Computed values

r2SCAN+U run on Fe3 O12 Sr3 W2 in C2, #5 finished: volume per atom = 12.3 Å³/atom
DFT-r2SCAN run on Ag1 Li1 S1 in P42/ncm, #138 finished: volume per atom = 18.9 Å³/atom
DFT-r2SCAN run on strontium chlorofluoride in P-62m, #189 finished: volume per atom = 19.5 Å³/atom [expt.: SrClF (P4/nmm): volume 19.74 Å³/atom (diffraction)]
DFT-PBEsol run on LaAuGe in P63mc, -0.8% uniaxial strain along [0001] finished: volume per atom = 22.9 Å³/atom [expt.: unstrained LaAuGe (P63mc): volume 23.45 Å³/atom (diffraction)]